Simulation summary

[PET-OMat, quasi-harmonic to first order, at constant pressure (on a structure that the potential relaxed and DFT didn't)] Hf6OsSb2 (P-62m): constant-pressure heat capacity at 300 K from a machine-learning potential = 219.6 J/(mol K)
[PET-OMAD, anharmonic (SCPH), at 300 K (on a structure that the potential relaxed and DFT didn't)] rocksalt palladium hydride (PdH), temperature: 300: equilibrium volume at 300 K (SCPH, MLIP) = 8.66 Å^3/atom, SCPH vibrational entropy S_vib at 300 K (MLIP) = 43.8 J/(mol K) [measured: volume 8.12 Å³/atom (diffraction)]